Computed values

| Compound | Space group | Case | measured | Method | Remark | Result |
|---|---|---|---|---|---|---|
| SrRhCu2 | Pmmn | - | - | DFT (r2SCAN) | - | states at the Fermi level 0.43 per eV per atom |
| rock-salt GaN | Fm-3m | - | GaN (P63mc): volume 11.52 Å³/atom (diffraction) | r²SCANh | - | volume 9.3 Å³ per atom |
| Ni2PdSn | Fm-3m | - | - | DFT (r2SCAN) | - | states at the Fermi level per eV per atom of its element (Ni 3d) 0.66; states at the Fermi level per eV per atom of its element (Pd 4d) 0.30; states at the Fermi level per eV per atom of its element (Sn 5s) 0.049; states at the Fermi level per eV per atom of its element (Sn 5p) 0.34 |
| RaMoF5 | P212121 | - | - | r²SCAN+U | - | field gradient Vzz (Ra) 5.42 ×10²¹ V/m²; field gradient's asymmetry (Ra) 0.80; field gradient Vzz (Mo) -3.48 ×10²¹ V/m²; field gradient's asymmetry (Mo) 0.22; quadrupole coupling size (Mo) 1.85 MHz; highest NQR line (Mo) 0.551 MHz |
| Na3AuS2 | R-3c | - | - | DFT (r2SCAN) | - | static dielectric constant 7.3 |
| α-Al2O3 | - | gallium–zinc complex (Ga_Al–Zn_Al) | - | PBE0 | some electrons of Ga_Al–Zn_Al(-3) may be the host's own | transition level above valence band (-1/-3) 8.24 eV |
| LaMn4O(BO3)3 | Cm | - | - | r²SCAN+U shifted to the HSE06 gap | - | refractive index at long wavelengths 1.83; electronic permittivity 3.35; refractive index at 589 nm 1.86; birefringence at long wavelengths 0.042; birefringence at 589 nm 0.046; Abbe number 42 |
| W2Mn21C6 | Fm-3m | - | - | DFT (r2SCAN) | - | electrons per atom (filled shells, W 5d) 5.1; band centre from the Fermi level (filled shells, W 5d) -2.85 eV; electrons per atom (filled shells, Mn 3d) 5.7; band centre from the Fermi level (filled shells, Mn 3d) -2.70 eV; electrons per atom (filled shells, C 2p) 3.5; band centre from the Fermi level (filled shells, C 2p) -5.28 eV |